| formula | symmetry | method | remark | B/G | longitudinal wave velocity [km/s] | transverse wave speed cT [km/s] | mean sound velocity vm [km/s] | Debye temperature TD [K] | glass limit of κ_lat [W/(m·K)] | experiment |
|---|---|---|---|---|---|---|---|---|---|---|
| CaSb2S4 | C2 | r2SCAN+rVV10 | - | 3.12 | 3.31 | 1.57 | 1.77 | 179 | 0.42 | - |
| NiMoF6 | No. 148 | r2SCAN+U | - | 1.09 | 3.97 | 2.55 | 2.80 | 356 | 0.92 | - |
| MnSnSb | No. 69 | r²SCAN | metallic, and in good metals electrons carry most of the heat | 2.49 | 3.46 | 1.77 | 1.98 | 212 | 0.50 | - |
| Sr2Ti2Sb2OF2 | No. 139 | r²SCAN | metallic, and in good metals electrons carry most of the heat | 1.63 | 4.96 | 2.88 | 3.20 | 352 | 0.82 | Debye temperature 249 K (calorimetric, low-temperature heat capacity fit) |
| RuPt2 | No. 71 | r²SCAN | metallic, and in good metals electrons carry most of the heat | 2.42 | 4.76 | 2.46 | 2.75 | 334 | 0.89 | - |
| Sr2SmCu2NbO8 | No. 140 | r²SCAN | - | 1.81 | 6.26 | 3.53 | 3.92 | 504 | 1.4 | - |
| Ag4Au3 | No. 71 | r²SCAN | metallic, and in good metals electrons carry most of the heat | 4.22 | 3.42 | 1.45 | 1.64 | 188 | 0.52 | - |
| Cs2ZrIBr5 | I4mm | r2SCAN+rVV10 | - | 1.82 | 2.38 | 1.34 | 1.49 | 134 | 0.26 | - |
| Ti8C4O3 | C2/m | r²SCAN | metallic, and in good metals electrons carry most of the heat | 1.56 | 9.07 | 5.34 | 5.91 | 803 | 2.3 | - |
| NiBr2 | R-3m | r2SCAN+U+rVV10 | - | 1.72 | 3.12 | 1.79 | 1.99 | 206 | 0.45 | - |
| MgZr5In6 | No. 12 | r²SCAN | metallic, and in good metals electrons carry most of the heat | 1.76 | 4.69 | 2.66 | 2.96 | 315 | 0.71 | - |
| YCoSb2 | No. 129 | r²SCAN | metallic, and in good metals electrons carry most of the heat | 1.77 | 4.32 | 2.45 | 2.73 | 289 | 0.65 | - |
| InCrSbF6 | No. 1 | r2SCAN+U+rVV10 | - | 2.65 | 2.73 | 1.37 | 1.53 | 182 | 0.48 | - |
| Sr2PdO4 | No. 55 | r²SCAN | - | 2.05 | 5.47 | 2.97 | 3.32 | 408 | 1.1 | - |
| CdZnSeS | No. 160 | r²SCAN | - | 2.75 | 4.23 | 2.09 | 2.35 | 242 | 0.56 | - |
| RbCrUO6 | No. 14 | r2SCAN+U | - | 1.92 | 3.57 | 1.98 | 2.21 | 259 | 0.65 | - |
| K2C2O4·H2O | No. 15 | r²SCAN | - | 2.34 | 4.36 | 2.28 | 2.55 | 325 | 0.91 | - |
| CaAuIn5 | P4/mmm | r²SCAN | metallic, and in good metals electrons carry most of the heat | 3.52 | 3.07 | 1.39 | 1.57 | 160 | 0.38 | - |
| MnIn2Se2S2 | No. 5 | r2SCAN+rVV10 | - | 2.11 | 3.52 | 1.90 | 2.12 | 213 | 0.46 | - |
| Cr5S8 | No. 12 | r²SCAN | metallic, and in good metals electrons carry most of the heat | 1.55 | 5.85 | 3.45 | 3.82 | 439 | 1.1 | - |
| Sr2MgCu2 | No. 127 | r²SCAN | metallic, and in good metals electrons carry most of the heat | 2.61 | 3.49 | 1.76 | 1.97 | 196 | 0.43 | - |
| La3SbO3 | No. 12 | r²SCAN | - | 2.41 | 4.62 | 2.39 | 2.67 | 283 | 0.66 | - |
| GdVO4 | P4/nbm | r²SCAN | - | 2.36 | 6.10 | 3.18 | 3.56 | 461 | 1.3 | - |
| WPt12In3 | P4/mmm | r²SCAN | metallic, and in good metals electrons carry most of the heat | 2.90 | 4.24 | 2.06 | 2.32 | 274 | 0.73 | - |